DFT results

triclinic C₂₀H₂₆O₁₆Zn₂ in P1̄, no. 2 by DFT-HSE06 -> computed band gap 3.69 eV
hexagonal Sb₂Te by r2SCAN+D3(BJ) -> lowest optical phonon at the zone centre (negative if imaginary) 24.15 cm⁻¹
orthorhombic NpPdNi₂O₈ in Cmmm, no. 65 by r2SCAN+U -> field gradient Vzz (Ni) 0.22 ×10²¹ V/m², field gradient's asymmetry (Ni) 0.76, quadrupole coupling size (Ni) 0.881 MHz, highest NQR line (Ni) 0.481 MHz
orthorhombic Al₅Mn₁₃Cu₆Te₂₄ in C222, no. 21 by r2SCAN+rVV10 -> bulk modulus 49 GPa
KAg3ZrS4 in P-43m by r2SCAN+rVV10 -> energy above hull 75 meV/atom, cohesive energy 4.07 eV/atom, density 4.01 g/cm³
monoclinic Sn₃MnKO₈ in Cm, no. 8 by r2SCAN+U -> magnetic moment 0.31 μB/atom
tetragonal PtRhNiW in I4̄m2, no. 119 by DFT-r2SCAN -> shear modulus 135 GPa, Young's modulus 353 GPa, Poisson ratio 0.30, density 16.4 g/cm³, hydrostatic bulk modulus 300 GPa, universal anisotropy index 0.68
NdH2I in R-3m by DFT-HSE06 (remark: 4f levels left out) -> computed band gap 2.37 eV
TiRuO4 in P-421m by DFT-r2SCAN -> formation energy -2.22 eV/atom
hexagonal WCu₆SiS₈ in P6₃mc, no. 186 by DFT-r2SCAN -> energy above hull 0.0 meV/atom, cohesive energy 4.27 eV/atom, density 4.77 g/cm³, formation energy with spin-orbit coupling -0.535 eV/atom, cohesive energy with spin-orbit coupling 4.23 eV/atom
triclinic LiGeSe₂ in P1̄, no. 2, Cl replacing Se (Cl_{Se}), site 2i at 0.26 0.66 0.07, in the growth that favours it most by r2SCAN with HSE06 band edges (remark: further charges may be stable) -> formation energy with Fermi level at valence band top (charge +1) -0.18 eV, formation energy with Fermi level at valence band top (charge -1) 2.46 eV
monoclinic Co₄ZnO₈ in C2/m, no. 12, at 600 K by r2SCAN+U -> lattice thermal conductivity 5.1 W/(m K), isotopically pure lattice thermal conductivity 5.1 W/(m K), lattice thermal conductivity in 100 nm grains 4.6 W/(m K), lattice thermal diffusivity 1.4 mm²/s, isochoric heat capacity 3.69 MJ/(m³ K), heat capacity weighted anharmonic linewidth percent of frequency 3.7
Ti2Ni4GaAl in P4/mmm by DFT-r2SCAN -> nearest neighbours (Ni–Al) 2.52 Å, nearest neighbours (Ti–Ni) 2.52 Å, nearest neighbours (Ni–Ga) 2.54 Å
RhSb in Pnma by DFT-r2SCAN (remark: metallic, and in good metals electrons carry most of the heat) -> bulk over shear modulus 2.31, longitudinal sound speed 4.81 km/s, transverse sound speed 2.52 km/s, mean sound speed 2.82 km/s, Debye temperature 317 K, minimum lattice thermal conductivity 0.78 W/(m K)
orthorhombic ordered Sr₀.₅Ca₀.₅TiO₃ in Pmn2₁, no. 31 by DFT-HSE06 -> computed band gap 3.72 eV
orthorhombic Ga₃PdEu(001) slab in Cmcm, no. 63, top layer a half-occupied layer of Ga, then EuPdGa by DFT-r2SCAN -> outer atoms move out from slab middle (Ga) -0.14 Å
tetragonal VHf₂O₆ in P4₂/mnm, no. 136 by r2SCAN+U -> volume 11.6 Å³/atom
orthorhombic TiTe₂ (titanium ditelluride) in Cmce, no. 64 by DFT (LDA) -> computed band gap 0.00 eV [expt.: TiTe2 (P-3m1): band gap = 0 eV (metallic, no gap)]
tetragonal ZnCaF₄ in I4₁/a, no. 88 by DFT-r2SCAN -> electronic permittivity 2.27, ionic permittivity 10.0, refractive index 1.51, birefringence 0.009, reflectance below the gap 0.041, electronic polarisability 5.40 Å³ per formula unit [expt.: refractive index = 1.455 (at 589 nm, along c)]
R-3m Ti5Al2C3(0001) on I-42d AgAlS2(110) by r2SCAN+rVV10 (remark: this method failed a lab check: work of separation) -> work of separation 2.84 J/m²
chalcopyrite CuGaTe2 in I-42d, Ga vacancy by r2SCAN+rVV10 with HSE06 band edges (remark: further charges may be stable) -> unpaired electrons (charge -1) 0.00, unpaired electrons (charge -2) 1, unpaired electrons (charge -3) 0.00
Ca3Ga3TaSi2O14 in P321, neutral Si vacancy, Si-rich by DFT-r2SCAN -> formation energy 12.17 eV
wolframite-type gallium tantalate, holes by HSE06 + SOC -> Seebeck coefficient at 300 K (doping 1e+18 per cm³) 731 μV/K, Seebeck coefficient at 300 K (doping 1e+19 per cm³) 533 μV/K, Seebeck coefficient at 300 K (doping 1e+20 per cm³) 342 μV/K, Seebeck coefficient at 300 K (doping 1e+21 per cm³) 177 μV/K
hexagonal YSeF (yttrium fluoroselenide) in P6₃/mmc, no. 194 by DFT-r2SCAN -> mean Bader basin volume (Y) 14.1 Å³, mean Bader basin volume (Se) 36.4 Å³, mean Bader basin volume (F) 13.7 Å³